{"compound": "LiMgCr6GaC3", "space_group": "P3m1", "method": "PBEsol+DMFT at 600 K with a fixed double counting", "magnetic ions' share of the states at the poorer edge of the gap by DMFT, taken as 0 if there is no gap or a wide band sets it [%]": 0.00, "electronic heat capacity coefficient by DMFT [mJ/(mol K²)]": 35}
{"compound": "MgTi2CN2", "space_group": "P-3m1", "method": "PBEsol+DMFT at 600 K with a fixed double counting", "magnetic ions' share of the states at the poorer edge of the gap by DMFT, taken as 0 if there is no gap or a wide band sets it [%]": 0.00, "electronic heat capacity coefficient by DMFT [mJ/(mol K²)]": 1.2}
{"compound": "RuO2", "space_group": "Pbcn", "system": "double counting: following, bands: pbesol, kelvin: 600", "method": "PBEsol+DMFT at 600 K", "magnetic ions' share of the states at the poorer edge of the gap by DMFT, taken as 0 if there is no gap or a wide band sets it [%]": 0.00, "electronic heat capacity coefficient by DMFT [mJ/(mol K²)]": 10.2, "experimental value": "RuO2 (P42/mnm): Sommerfeld coefficient = 5.13 mJ/(mol K²) (from 1.1 to 10 K, from the heat capacity, on a single crystal)"}
{"compound": "V3GaC2", "space_group": "P63/mmc", "method": "PBEsol+DMFT at 600 K with a fixed double counting", "magnetic ions' share of the states at the poorer edge of the gap by DMFT, taken as 0 if there is no gap or a wide band sets it [%]": 0.00, "electronic heat capacity coefficient by DMFT [mJ/(mol K²)]": 9.6}
{"compound": "TiNiPt6", "space_group": "P4/mmm", "system": "double counting: fixed, bands: r2scan, kelvin: 600", "method": "r²SCAN+DMFT at 600 K with a fixed double counting", "magnetic ions' share of the states at the poorer edge of the gap by DMFT, taken as 0 if there is no gap or a wide band sets it [%]": 0.00, "electronic heat capacity coefficient by DMFT [mJ/(mol K²)]": 26.16}
{"compound": "Nb5Se8", "space_group": "C2/m", "method": "PBEsol+DMFT at 600 K with a fixed double counting", "magnetic ions' share of the states at the poorer edge of the gap by DMFT, taken as 0 if there is no gap or a wide band sets it [%]": 0.00, "electronic heat capacity coefficient by DMFT [mJ/(mol K²)]": 12}
{"compound": "Ti3MoAl2", "space_group": "P-3m1", "method": "PBEsol+DMFT at 600 K with a fixed double counting", "magnetic ions' share of the states at the poorer edge of the gap by DMFT, taken as 0 if there is no gap or a wide band sets it [%]": 0.00, "electronic heat capacity coefficient by DMFT [mJ/(mol K²)]": 6.6}
{"compound": "Hf2NiAl8", "space_group": "P4/mmm", "method": "r²SCAN+DMFT at 600 K with a fixed double counting", "magnetic ions' share of the states at the poorer edge of the gap by DMFT, taken as 0 if there is no gap or a wide band sets it [%]": 0.00, "electronic heat capacity coefficient by DMFT [mJ/(mol K²)]": 10.2}